First-principles data

KHoTi2O6 (space group Cmmm) was studied in r2SCAN meta-GGA (remark: without LO-TO splitting), where its highest-frequency Γ mode without LO–TO splitting equals 840 cm^-1.
ZnGaSbTe (space group R3m) was studied in r2SCAN+rVV10, where its crystallographic density D_x equals 5.54 g/cm^3, its atomisation energy per atom equals 2.71 eV/atom and its DOS at E_F equals 0.107 per eV per atom.
Measurements on unstrained AlAs (zincblende, F-43m) find a band gap of 2.15 eV (300 K, indirect, excitonic gap, photoluminescence). Within GW (G0W0@PBE), zinc blende aluminum arsenide (space group F-43m) (-3% uniaxial strain parallel to [110]) is found to have a calculated energy band gap of 1.8 eV.
Within r2SCAN meta-GGA, GaAsO4 (space group I-4) is found to have an ε_elec from r2SCAN of 2.59.
Within mBJ+SOC, ordered Sn0.25Si0.75C (space group P-43m) (biaxial ε_∥ = +1%, (111) plane) is found to have a calculated E_g^dir of 2.334 eV.
Within r2SCAN+rVV10, ordered K0.5Na0.5F (space group Fd-3m) is found to have a crystallographic density D_x of 2.77 g/cm^3, an E_hull (compound itself excluded from the hull) of 38 meV per atom and an atomisation energy per atom of 3.89 eV/atom.
Within r2SCAN+rVV10, KCrTe (space group P4/nmm) is found to have a calculated energy band gap of 0.5 eV.
In experiments on TlCl (CsCl structure, Pm-3m), the smallest direct gap is 3.41 eV (4.2 K, X6+ to X6-). Within HSE06+D3, thallium chloride (space group R-3m) is found to have a calculated min. direct gap of 4.55 eV.
In the lab, Al2O3 (R-3c) shows a static permittivity of 9 (ceramic, 95% density). Within DFT (PBEsol), alumina (space group Cmc21) is found to have a static dielectric constant κ of 6.
NaCrF3 (space group P-1) was studied in DFT (PBE), where its crystallographic density D_x equals 3.21 g/cm^3, its E_hull (compound itself excluded from the hull) equals 130 meV per atom and its atomisation energy per atom equals 4.17 eV/atom.
Within r2SCAN meta-GGA, Mg3CuAl3Si2 (space group P3m1) is found to have a volume of 19 Å^3/atom.
Within r2SCAN+U, LiCrCl3 (space group Cc) is found to have a volume of 20 Å^3/atom.
Within DFT (PBEsol), ordered W0.25Mo0.75 (space group Pmma) is found to have a calculated energy band gap of 0.0 eV.
As measured, SnTe (Fm-3m) has a band gap of 0.18 eV. Within r2SCAN meta-GGA, rock-salt SnTe (space group Fm-3m) is found to have a calculated min. direct gap of 0.13 eV.
LiNi3Fe2O8 (space group R-3m) was studied in r2SCAN+U, where its magnetic moment equals 0.0 μB per atom.
rock salt niobium carbide (space group Fm-3m) was studied in DFT (PBE), where its electronic density of states near the Fermi level (within about 0.2 eV) equals 0.358 states/eV per atom and its ⟨v_F⟩ equals 8.237 10⁵ m/s.
In experiments on MnPd3 (I4/mmm), the volume is 14.83 Å³/atom (diffraction). ZrAl3-type MnPd3 was studied in r2SCAN meta-GGA, where its volume equals 15 Å^3/atom.
half-Heusler ScPtSb (space group F-43m) was studied in DFT (PBEsol), where its Poisson's ratio (Hill) equals 0.297, its longitudinal sound velocity v_l (polycrystalline) equals 4.627 km s⁻¹, its transverse elastic wave velocity in the polycrystal equals 2.487 km s⁻¹ and its θ_D from elastic constants equals 299.9 K.
Sr4As2O (space group I4/mmm) was studied in HSE06 hybrid DFT, where its calculated min. direct gap equals 1.91 eV.
Experimentally, Ag (P63/mmc) has a volume of 17.81 Å³/atom (diffraction). Within PET-MAD-S 1.6 (machine-learned potential), 2H-silver is found to have a volume of 17 Å^3/atom.
wurtzite beryllium sulfide was studied in GW (G0W0@PBEsol), where its calculated E_g^dir equals 6.598 eV.
YScS2 (space group R-3m) was studied in r2SCAN meta-GGA, where its crystallographic density D_x equals 4.24 g/cm^3, its E_hull (compound itself excluded from the hull) equals 20 meV per atom and its DOS at E_F equals 0.50 per eV per atom.
In the lab, CsH (Fm-3m) shows a volume of 32.40 Å³/atom (diffraction). rock salt cesium hydride (space group Fm-3m) was studied in r2SCAN meta-GGA, where its volume equals 32 Å^3/atom.
Within r2SCAN meta-GGA, BaMnAs2 (space group P21/m) is found to have a largest atomic magnetic moment of 3.96 Bohr magnetons, a spontaneous magnetization of 0.00 T, an absolute DOS spin polarization at E_F of 0.0 % and an energy by which FM order is favored over the best competing order of -442 meV per magnetic atom.